CaO₁₁P₂Ta₂ (space group C2/c)
functional: r2SCAN meta-GGA
EFG Vzz (Ca): 2.04 ×10²¹ V/m²
Ca-site field-gradient asymmetry parameter: 0.13
Ca NQCC (absolute value): 2.02 MHz
highest ν_NQR(Ca): 0.431 MHz
EFG Vzz (Ta): 10.8 ×10²¹ V/m²
Ta-site field-gradient asymmetry parameter: 0.79

L10 GaMn (space group P4/mmm)
functional: r2SCAN meta-GGA
maximum phonon frequency: 258 cm⁻¹
centroid of the phonon DOS: 169 cm⁻¹
Debye temperature from the first moment of the phonon density of states: 324 K
largest phonon band gap: 0 cm⁻¹
ZPE: 31.4 meV per atom
specific heat cv at 298 K: 0.377 J/g·K

ordered In₀.₂₅Ga₀.₇₅Sb (space group P3m1)
functional: DFT (PBEsol)
computed band gap Eg: 0.0 eV
expt.: In0.25Ga0.75Sb (alloy, F-43m): band gap = 0.5 eV (polycrystal, 300 K, electrical and optical)

CoLa₂Se (space group Cmcm)
functional: r²SCAN+rVV10
ωp: 2.02 eV
rms band velocity at the Fermi level: 3.38 ×10⁵ m/s
product of resistivity and mean free path: 46.9 ×10⁻¹⁶ Ω m²
minimum plasma energy ħω_p: 0.47 eV
largest principal value of ωp: 2.60 eV
ρλ along the most favorable axis: 29.6 ×10⁻¹⁶ Ω m²

F₆HfLi₂ (space group P-31m), oxygen substitutional on fluorine, in the growth regime where the defect forms most readily
functional: r²SCAN with HSE06 band edges
energy of formation for net charge +3 with the electron chemical potential at the VBM: -1.05 eV
energy of formation for net charge +2 with the electron chemical potential at the VBM: -1.30 eV
energy of formation for net charge 0 with the electron chemical potential at the VBM: 2.05 eV
energy of formation for net charge -1 with the electron chemical potential at the VBM: 6.49 eV

SbScSe₃, 2D form
functional: r2SCAN meta-GGA
CBM effective mass: 0.26 mₑ

Ag₂In₂S₆Si (space group Cc), valence-band holes
functional: HSE06+SOC
thermopower at 300 K for a doping level of 1e+18 cm⁻³: 529 μV/K
thermopower at 300 K for a doping level of 1e+19 cm⁻³: 334 μV/K
thermopower at 300 K for a doping level of 1e+20 cm⁻³: 163 μV/K
thermopower at 300 K for a doping level of 1e+21 cm⁻³: 81 μV/K

alpha-SnS (space group Pnma), -1.5% biaxial strain in the (001) plane
functional: HSE06 hybrid DFT
volume: 25 Å3/atom
expt.: unstrained SnS (Pnma): volume = 24.31 Å³/atom (diffraction)